DFT results

Calculations on Ag2ZnIn2S5 (Cm) with r²SCAN+SOC (remark: The undoped crystal's own electrons and holes change the coefficient by 10 μV/K or more up to 10¹⁸ per cm³ at 600 K and up to 10¹⁹ at 900 K, and the second set's often at heavier doping and lower temperature too. Those values, of which some even have their sign reversed, hang on the gap, and on giving electrons and holes the same relaxation time. r2SCAN usually makes a gap too narrow. HSE06 gives these bands a gap of 1.25 eV) yield a undoped Seebeck coefficient (600 K) of -337 μV/K and a undoped Seebeck coefficient (900 K) of -241 μV/K.

Calculations on the indium vanadium molybdenum oxide InVMo2O8 (P-3m1) with r²SCAN+U yield a net magnetic moment of 0.00 μB per atom.

With DFT-r2SCAN, we obtain for UCo2 intermetallic (Fd-3m) a unscreened plasma energy of free electrons of 3.12 eV, a plasmonic quality −ε1/ε2 at 633 nm of 0.11, a sunlight absorbed by an opaque piece of 34 %, a daylight through a 10 nm film of 12 % and a mean interband ε2 from 800 to 2500 nm of 72.

Calculations on the (151) surface of Mg2ZrIn3 (Cmmm) with DFT-r2SCAN yield a work function of 3.84 eV.

With DFT-r2SCAN, we obtain for Ba2MgAu4Al3 intermetallic (P-4m2) a states at the Fermi level per eV per atom of its element (Ba 5d) of 1.00, a states at the Fermi level per eV per atom of its element (Au 5d) of 0.11 and a states at the Fermi level per eV per atom of its element (Al 3p) of 1.07.

Calculations on InAl4P5 (R3m) with DFT-PBEsol yield a lowest optical phonon at the zone centre (negative if imaginary) of 51.11 cm⁻¹.

With DFT-HSE06, we obtain for Rb3Sb2Br9 (P-3m1) an electronic permittivity of 4.16, a refractive index of 2.04, a birefringence of 0.011, a reflectance below the gap of 0.117 and an electronic polarisability of 60.9 Å³ per formula unit.

Calculations on rhombohedral LaAlO3 (10-11) contacted by IrO2 (101), coincidence cell 3 with r²SCAN+rVV10 with HSE06 band edges (remark: this method failed a lab check: a barrier's change between two metals on one substrate) yield an electron barrier of 1.36 eV and a hole barrier of 3.88 eV.

Calculations on melt-quenched amorphous indium zinc tungsten tin oxide (Zn/(In+Zn+W+Sn) = 0.26, W/(In+Zn+W+Sn) = 0.2, Sn/(In+Zn+W+Sn) = 0.19) with r²SCAN+rVV10 (remark: a learned potential made the glass; this method failed its lab check; its conductivities tend to be low) yield a Allen-Feldman thermal conductivity (600 K) of 0.789 W/(m K).

Calculations on COSe (R3m) with HSE06+D3(BJ) yield a theoretical smallest direct gap of 5.312 eV, a shear modulus (Hill average) of 3.88 GPa, a Young's modulus (Hill average) of 9.69 GPa, an elastic constant C11 of 9.95 GPa, an elastic constant C12 of 3.78 GPa and an elastic constant C13 of 1.12 GPa.

With r²SCAN+rVV10, we obtain for the cesium manganese phosphide CsMnP (P4/nmm) a largest spin moment within a sphere of 3.88 μB. In experiments on it, the ordered moment is 3.55 μB (for Mn, at 5 K, by neutron diffraction, on a powder).

Calculations on the sodium dysprosium actinium telluride Na3Dy2AcTe6 (C2/m) with r²SCAN+rVV10 yield an electron mass (along b) of 0.41 m_e, an electron mass (at 4° from the normal to the bc plane) of 0.44 m_e and an electron mass (at 4° from c) of 0.60 m_e.

With HSE06+SOC, we obtain for the Ge/ZnS0.1875Se0.8125 heterojunction (substrate: GaAs(110)) (remark: this method failed a lab check: barrier for electrons) an electron barrier from the first layer into the second of 0.030 eV.

With r²SCAN+rVV10, we obtain for Mg (0001) on an YPtSb (110) substrate a shortest distance across of 2.66 Å and an interface dipole of 0.220 eV.

Calculations on P on Si's site in Cu2ZnSiS4 (Pc) (in the growth that favours it most) with r²SCAN with HSE06 band edges yield a formation energy with Fermi level at valence band top (charge +1) of -0.19 eV, a formation energy with Fermi level at valence band top (charge 0) of 1.47 eV, a formation energy with Fermi level at valence band top (charge -1) of 3.33 eV, a formation energy with Fermi level at valence band top (charge -2) of 6.24 eV and a formation energy with Fermi level at valence band top (charge -3) of 9.55 eV.

With r²SCAN with HSE06 band edges, we obtain for a sulfur-for-nitrogen substitution in Y(CN2)F (P21/m) (site 2e at 0.56 0.25 0.78) a transition level above valence band (+1/0) of 2.79 eV, a transition level below conduction band (+1/0) of 1.76 eV, a transition level above valence band (0/-1) of 3.01 eV and a transition level below conduction band (0/-1) of 1.55 eV.